DFT results

Compound & Space group & System & Method & Remark & Result & measured \\
\hline
TcCl3 & C2/m & - & r2SCAN+rVV10 & may be too low, without LO-TO splitting & highest phonon frequency 391 cm-1 & - \\
ReMoMnSr$_2$TlO$_{12}$ & C2/c & - & HSE06 & - & calculated band gap 1.84 eV & - \\
MgO & Fm-3m & Ge substituting for Mg, 1 in 27 & PBEsol & - & substitution energy 5.04 eV & - \\
GST & Cm & - & r2SCAN+rVV10 & has imaginary modes; without LO-TO splitting & highest zone-center phonon 166 cm⁻¹ & Ge2Sb2Te5 (alloy, P-3m1): highest zone-centre phonon 173.4 cm⁻¹ (Raman scattering at 633 nm) \\